{"formula": "Bi3Se4", "sg": "R-3m", "xc": "r2SCAN+rVV10, harmonic", "r²SCAN maximum phonon frequency ω_max [cm-1]": 159, "lattice vibrational entropy (r2SCAN, T = 298 K) [J/(mol K)]": 338.1, "largest imaginary phonon frequency from dispersion-corrected r2SCAN (given as negative, 0 if none) [cm-1]": 0, "experiment": "standard entropy 349.5 J/(mol K) (powder, 298 K, EMF of concentration cells)"}
{"formula": "Co4AgRu5", "sg": "P4/mmm", "xc": "PBEsol+DMFT", "γ [mJ/(mol K²)]": 58.92}
{"formula": "Y4MgIn2", "sg": "R-3m", "xc": "r²SCAN", "energy above the hull (EAH) [meV per atom]": 93, "E_coh [eV/atom]": 3.65, "total DOS at the Fermi energy [per eV per atom]": 0.48, "bare Sommerfeld coefficient [mJ/(mol K²)]": 7.91, "crystal density [g/cc]": 5.00}
{"formula": "Ru2O5", "sg": "C2/m", "case": "(100) surface plane, 7.7 Å thick", "xc": "PBEsol+DMFT", "γ [mJ/(mol K²)]": 15.603}
{"formula": "dichromium boride (Cr2B)", "sg": "I4/mcm", "case": "+1% equibiaxial strain in (001)", "xc": "PBEsol+DMFT", "γ [mJ/(mol K²)]": 9.225, "experiment": "Cr2B (Fddd): Sommerfeld coefficient 11.1 mJ/(mol K²) (from 2 to 10 K, from the heat capacity, on a polycrystal)"}
{"formula": "yttrium oxide fluoride (YOF)", "sg": "P21/c", "xc": "r²SCAN", "Cv (T = 50 K) [J/(mol K)]": 8.7, "Cv (T = 100 K) [J/(mol K)]": 26.7, "Cv (T = 200 K) [J/(mol K)]": 51.3, "Cv (T = 298 K) [J/(mol K)]": 61.8, "Cv (T = 600 K) [J/(mol K)]": 71.1, "Cv (T = 1000 K) [J/(mol K)]": 73.5}
{"formula": "Ca3BN3", "sg": "P4/mmm", "xc": "r²SCAN", "entropy of lattice vibrations at 50 K [J/(mol K)]": 4.9, "entropy of lattice vibrations at 100 K [J/(mol K)]": 28.0, "entropy of lattice vibrations at 200 K [J/(mol K)]": 86.1, "entropy of lattice vibrations at 298 K [J/(mol K)]": 135.1, "entropy of lattice vibrations at 600 K [J/(mol K)]": 237.3, "entropy of lattice vibrations at 1000 K [J/(mol K)]": 320.6}
{"formula": "AuSn with Co on 3 of 10 Au sites and Pb on 5 of 10 Sn sites", "xc": "r²SCAN", "remark": "it fails the test of stability", "ΔV/V on formation from the elements [%]": -0.247, "energy of formation ΔE_f [eV/atom]": -0.0214, "ΔE vs. competing phases [eV/atom]": 0.099}
{"formula": "CuMgP4O12", "sg": "C2/c", "xc": "r²SCAN", "entropy of lattice vibrations at 50 K [J/(mol K)]": 16, "entropy of lattice vibrations at 100 K [J/(mol K)]": 65, "entropy of lattice vibrations at 200 K [J/(mol K)]": 175, "entropy of lattice vibrations at 298 K [J/(mol K)]": 275, "entropy of lattice vibrations at 600 K [J/(mol K)]": 509, "entropy of lattice vibrations at 1000 K [J/(mol K)]": 715}
{"formula": "CuIn3P2S2", "sg": "P-4m2", "xc": "r²SCAN", "Cv (T = 50 K) [J/(mol K)]": 61.6, "Cv (T = 100 K) [J/(mol K)]": 112.0, "Cv (T = 200 K) [J/(mol K)]": 164.8, "Cv (T = 298 K) [J/(mol K)]": 181.6, "Cv (T = 600 K) [J/(mol K)]": 195.2, "Cv (T = 1000 K) [J/(mol K)]": 197.6}
{"formula": "InAlTe3", "sg": "R3c", "xc": "PET-OMAD-S (machine-learned potential)", "lowest ω_opt(Γ) (< 0 if imaginary) [cm-1]": 39.43, "linear CTE α_avg (300 K) [ppm/°C]": 13.40, "average Grüneisen parameter at 300 K": 1.476, "C_p at 300 K [J/(mol K)]": 122.75, "third-law entropy at 298.15 K [J/(mol K)]": 217.40}
{"formula": "Ca2MgCu4Si3", "sg": "P-4m2", "xc": "r²SCAN", "energy above the hull (EAH) [meV per atom]": 45, "E_coh [eV/atom]": 3.88, "total DOS at the Fermi energy [per eV per atom]": 0.38, "bare Sommerfeld coefficient [mJ/(mol K²)]": 9.0, "crystal density [g/cc]": 4.37}
{"formula": "TaRu4Ge3", "sg": "I4/mmm", "xc": "PBEsol+DMFT", "γ [mJ/(mol K²)]": 13.344}
{"formula": "Hf2AuZn2", "sg": "P4/mbm", "xc": "r²SCAN", "energy above the hull (EAH) [meV per atom]": 29, "E_coh [eV/atom]": 4.20, "total DOS at the Fermi energy [per eV per atom]": 0.47, "bare Sommerfeld coefficient [mJ/(mol K²)]": 5.55, "crystal density [g/cc]": 13, "SOC-corrected formation energy [eV/atom]": -0.396}
{"formula": "Sc3Hf2TiN6", "sg": "C2/m", "xc": "r²SCAN", "energy above the hull (EAH) [meV per atom]": 18, "E_coh [eV/atom]": 6.95, "total DOS at the Fermi energy [per eV per atom]": 0.27, "bare Sommerfeld coefficient [mJ/(mol K²)]": 7.6, "crystal density [g/cc]": 7.76, "SOC-corrected formation energy [eV/atom]": -2.092}
{"formula": "NbPt2", "sg": "I4/mmm", "case": "(110) surface plane, 7.2 Å thick", "xc": "PBEsol+DMFT", "γ [mJ/(mol K²)]": 4.296}
{"formula": "Y6PtAs2Te3", "sg": "C2/m", "xc": "r2SCAN+rVV10", "energy above the hull (EAH) [meV per atom]": 39, "E_coh [eV/atom]": 5.46, "total DOS at the Fermi energy [per eV per atom]": 0.44, "bare Sommerfeld coefficient [mJ/(mol K²)]": 12.5, "crystal density [g/cc]": 6.51, "SOC-corrected formation energy [eV/atom]": -1.641}
{"formula": "La2Pd6In", "sg": "P-3m1", "xc": "r²SCAN", "energy above the hull (EAH) [meV per atom]": 39, "E_coh [eV/atom]": 4.66, "total DOS at the Fermi energy [per eV per atom]": 0.29, "bare Sommerfeld coefficient [mJ/(mol K²)]": 6.12, "crystal density [g/cc]": 9.48}
{"formula": "YPd2Al", "sg": "P63/mmc", "xc": "PBEsol+DMFT", "γ [mJ/(mol K²)]": 4.888}
{"formula": "Ca3Pd7P4", "sg": "C2/m", "xc": "r²SCAN", "energy above the hull (EAH) [meV per atom]": 45, "E_coh [eV/atom]": 4.35, "total DOS at the Fermi energy [per eV per atom]": 0.45, "bare Sommerfeld coefficient [mJ/(mol K²)]": 14.7, "crystal density [g/cc]": 6.98}
{"formula": "SrIrPdGe2", "sg": "P4/nmm", "xc": "r²SCAN", "energy above the hull (EAH) [meV per atom]": 38, "E_coh [eV/atom]": 4.84, "total DOS at the Fermi energy [per eV per atom]": 0.54, "bare Sommerfeld coefficient [mJ/(mol K²)]": 6.30, "crystal density [g/cc]": 9.13, "SOC-corrected formation energy [eV/atom]": -0.681}
{"formula": "amorphous Ge32As20Se28Te20", "xc": "r2SCAN+rVV10", "remark": "a learned potential made the glass", "S_vib at T = 300 K [k_B per atom]": 4.96, "energy of zero-point motion [meV per atom]": 25.9}
{"formula": "Fr2AgAmI6", "sg": "Fm-3m", "xc": "r2SCAN+rVV10", "energy above the hull (EAH) [meV per atom]": 6, "total DOS at the Fermi energy [per eV per atom]": 0.54, "bare Sommerfeld coefficient [mJ/(mol K²)]": 12.7, "crystal density [g/cc]": 5.89, "SOC-corrected formation energy [eV/atom]": -1.306}
{"formula": "Sc5Tl6", "sg": "Immm", "xc": "r²SCAN", "energy above the hull (EAH) [meV per atom]": 41, "E_coh [eV/atom]": 3.25, "total DOS at the Fermi energy [per eV per atom]": 0.51, "bare Sommerfeld coefficient [mJ/(mol K²)]": 13.2, "crystal density [g/cc]": 8.99, "SOC-corrected formation energy [eV/atom]": -0.334}